Calculated properties

According to r²SCAN, rhombohedral MnFe3Si4 in No. 146 has a G of 115 GPa and a modulus of elasticity of 292 GPa.

At the r²SCAN level, orthorhombic TiRh2 in No. 62 shows a G of 81.7 GPa, a modulus of elasticity of 219 GPa, a Poisson ratio (ν) of 0.34, a ρ of 9.86 g/cm^3, a bulk modulus of 231 GPa and a universal anisotropy of 0.11.

According to r²SCAN, Ru4Ga3Ge in Pmmm has a G of 96.5 GPa, a modulus of elasticity of 253 GPa, a Poisson ratio (ν) of 0.31, a ρ of 10.6 g/cm^3, a bulk modulus of 226 GPa and a universal anisotropy of 0.01.

At the r2SCAN+rVV10 level, C4H5O3F3 in P-1 shows a G of 7.7 GPa, a modulus of elasticity of 19.6 GPa, a Poisson ratio (ν) of 0.27, a ρ of 1.87 g/cm^3, a bulk modulus of 13.1 GPa and a universal anisotropy of 3.2.

Experiment gives Bi2Te3 (R-3m) a shear modulus of 18 GPa (polycrystal, 300 K, resonant ultrasound) and a Young's modulus of 32.4 GPa (single crystal, bulk, nanoindentation). Experiment gives Bi2Te3 (alpha, rhombohedral tetradymite, R-3m) a bulk modulus of 32.5 GPa. Experiment gives Bi2Te3 (tellurobismuthite, R-3m) a density of 7.642 g/cm³. According to r2SCAN+rVV10, Bi2Te3 in R3m has a G of 15.6 GPa, a modulus of elasticity of 39.7 GPa, a Poisson ratio (ν) of 0.27, a ρ of 7.50 g/cm^3, a bulk modulus of 27.8 GPa and a universal anisotropy of 0.38.

At the r²SCAN level, D019 YAl3 shows a G of 44.9 GPa and a modulus of elasticity of 112 GPa.

At the r2SCAN+rVV10 level, monoclinic Pr2Br5 in No. 11 shows a G of 16.6 GPa, a modulus of elasticity of 42.0 GPa, a Poisson ratio (ν) of 0.26, a ρ of 5.19 g/cm^3, a bulk modulus of 27.8 GPa and a universal anisotropy of 0.59.

According to r²SCAN, monoclinic La2HfO5 in No. 15 has a G of 63.4 GPa, a modulus of elasticity of 166 GPa, a Poisson ratio (ν) of 0.31, a ρ of 7.31 g/cm^3, a bulk modulus of 145 GPa and a universal anisotropy of 0.60.

At the r2SCAN+rVV10 level, rhombohedral GaGeS in No. 166 shows a G of 26.5 GPa, a modulus of elasticity of 65.7 GPa, a Poisson ratio (ν) of 0.24, a ρ of 4.36 g/cm^3, a bulk modulus of 36.6 GPa and a universal anisotropy of 1.9.

According to r²SCAN, hexagonal NaCaLuH6 in No. 174 has a G of 40.7 GPa, a modulus of elasticity of 96.9 GPa, a Poisson ratio (ν) of 0.19, a ρ of 4.19 g/cm^3, a bulk modulus of 51.9 GPa and a universal anisotropy of 0.13.

At the r²SCAN level, monoclinic YRhZn11 in No. 12 shows a G of 49.3 GPa, a modulus of elasticity of 128 GPa, a Poisson ratio (ν) of 0.29, a ρ of 7.68 g/cm^3, a bulk modulus of 103 GPa and a universal anisotropy of 0.42.

At the r2SCAN+rVV10 level, La5Sb3 in P63/mcm shows a G of 31.0 GPa, a modulus of elasticity of 78.7 GPa, a Poisson ratio (ν) of 0.27, a ρ of 6.73 g/cm^3, a bulk modulus of 56.1 GPa and a universal anisotropy of 0.07.